Tl2Hg3S4 (C2/c): calculated and measured properties

Volume. Calculations give 30 Å³/atom with LAK, 25.93 Å³/atom with optB86b-vdW, 28.43 Å³/atom with PBE0, 26.03 Å³/atom with MS2, 25.45 Å³/atom with r2SCAN+rVV10, 27.04 Å³/atom with rVV10, 26.88 Å³/atom with optB88-vdW, 25.15 Å³/atom with PBEsol, 26.87 Å³/atom with r2SCAN, 26.74 Å³/atom with SCAN, 25.79 Å³/atom with revTPSS, 28.69 Å³/atom with HSE06, 25.7 Å³/atom with r2SCAN+D3 and 23.63 Å³/atom with LDA. In the lab it is 25.07 Å³/atom (293 K, diffraction).

Band gap. Calculations give 1.90 eV with r2SCAN, 1.60 eV with OFR2, 3.36 eV with r2SCAN0, 1.88 eV with r2SCAN, corrected for spin-orbit coupling, 2.98 eV with PBE0, on the r2SCAN+rVV10 structure, 2.34 eV with r2SCANh, on the r2SCAN+rVV10 structure, 1.25 eV with LDA, 2.48 eV with r2SCANh, 3.16 eV with PBE0, 1.71 eV with r2SCAN-L, 1.39 eV with vdW-DF-cx, 1.99 eV with HLE17, on the r2SCAN+rVV10 structure, 1.38 eV with PBEsol and 2.25 eV with HSEsol. In the lab it is 2.05 eV (optical gap, at an unstated temperature).